Calculated properties

Experimentally, Ga2Au (Fm-3m) at ambient pressure has a volume of 18.57 Å³/atom (diffraction). At the DFT-PBEsol level, fluorite-type Ga2Au (at p = 5 GPa) shows a volume of 17.9 Å³/atom.